DFT results

BaHgNpBr6 (space group P312) by HSE06 -> theoretical least direct gap 1.29 eV
TlCoFeF6 (space group P-1, no. 2) by HSE06 -> theoretical least direct gap 2.78 eV, theoretical band gap with spin-orbit coupling 2.76 eV
AgSbSeS (space group Pnma) by HSE06 -> theoretical least direct gap 1.88 eV
CH6N2 (space group P21/c) by HSE06 -> theoretical least direct gap 5.87 eV, theoretical band gap with spin-orbit coupling 5.40 eV
Na3Mn2TaS6 (space group C2/m, no. 12) by r²SCAN -> theoretical least direct gap 0.84 eV, theoretical band gap with spin-orbit coupling 0.78 eV
Mg3ReN4 (space group Pmn21) by HSE06 -> theoretical least direct gap 1.08 eV
Cs2AgVS4 (space group Fddd), on the r2SCAN+rVV10 structure by G0W0 from HSE06 -> theoretical least direct gap 3.21 eV
2H delafossite copper gallium oxide by HSE06 -> theoretical least direct gap 3.83 eV, theoretical band gap with spin-orbit coupling 2.45 eV [observed: CuGaO2 (delafossite): optical gap 3.6 eV (direct absorption edge); CuGaO2 (Pna21): band gap 1.47 eV (powder, diffuse reflectance absorption edge)]
MgS (space group F-43m) by revPBE -> theoretical least direct gap 3.42 eV
CdGeAs2N4 (space group P21) by HSE06 -> theoretical least direct gap 2.98 eV, theoretical band gap with spin-orbit coupling 2.98 eV
ZrSeS (space group P3m1, no. 156) by HSEsol -> theoretical least direct gap 1.98 eV
Cs3SrPb2F9 (space group P-3m1, no. 164) by r²SCAN -> theoretical least direct gap 4.62 eV, theoretical band gap with spin-orbit coupling 3.59 eV
Eu2SiN3 (space group Cmce) by HSE06 -> theoretical least direct gap 0.18 eV
TlSrTeBr (space group R3m) by HSE06 -> theoretical least direct gap 2.71 eV, theoretical band gap with spin-orbit coupling 2.42 eV, theoretical least direct gap with spin-orbit coupling 2.45 eV
Ba3Sc2Si3Te12 (space group Ia-3d, no. 230) by HSE06 -> theoretical least direct gap 0.46 eV
ZnNiTiO(PO4)2 (space group Pnma, no. 62) by r2SCAN+U -> theoretical least direct gap 3.84 eV
C9H11Cl3N2O3 (space group P-1, no. 2) by HSE06 -> theoretical least direct gap 4.91 eV, theoretical band gap with spin-orbit coupling 4.86 eV
Ga6(BO3)5F3 (space group P63/m) by HSE06 -> theoretical least direct gap 6.68 eV, theoretical band gap with spin-orbit coupling 6.62 eV
LiTcO4 (lithium pertechnetate) (space group P2_1/c, no. 14) by HSE06 -> theoretical least direct gap 4.68 eV
Na2(H6TeO6)(SO4) (space group Cc) by r²SCAN -> theoretical least direct gap 3.87 eV, theoretical band gap with spin-orbit coupling 3.88 eV
Tb2DyYN4 (space group P2/m, no. 10) by r²SCAN (remark: 4f levels left out) -> theoretical least direct gap 0.39 eV
RbK2TiCl6 (space group P1, no. 1) by HSE06 -> theoretical least direct gap 2.75 eV
MnHfF6 (space group Fm-3m, no. 225) by HSE06 -> theoretical least direct gap 6.29 eV
defect chalcopyrite cadmium indium telluride by HSE06 -> theoretical least direct gap 1.66 eV, theoretical band gap with spin-orbit coupling 1.35 eV [observed: smallest direct gap 1.25 eV (293 K, unpolarized, optical absorption), band gap 1.15 eV (indirect)]
ZnHfN2 (space group Pna2_1, no. 33) by r²SCAN -> theoretical least direct gap 3.49 eV
C4H14N2O6S2Zn (space group C2/c, no. 15) by HSE06 -> theoretical least direct gap 6.26 eV, theoretical band gap with spin-orbit coupling 6.23 eV
ordered Ba2Ge0.5Si0.5S4 (space group Pmc2_1, no. 26) by HSE06 -> theoretical least direct gap 3.57 eV, theoretical band gap with spin-orbit coupling 3.56 eV
La3Si6N11 (space group P4bm) by HSE06 -> theoretical least direct gap 4.35 eV, theoretical band gap with spin-orbit coupling 4.35 eV, density 4.89 g/cm³, energy above competing phases -35 meV/atom
K3TlTh2Se6 (space group C2/m, no. 12) by r2SCAN+rVV10 -> theoretical least direct gap 1.78 eV, theoretical band gap with spin-orbit coupling 1.46 eV
Rb2UI5Cl (space group I4mm, no. 107) by HSE06 -> theoretical least direct gap 2.67 eV
ordered Cs1.5K0.5WS4 (space group P-3m1, no. 164) by r2SCAN+rVV10 -> theoretical least direct gap 2.42 eV, theoretical band gap with spin-orbit coupling 2.40 eV
SrCeP2 (space group R-3m) by HSE06 -> theoretical least direct gap 1.45 eV, theoretical band gap with spin-orbit coupling 1.12 eV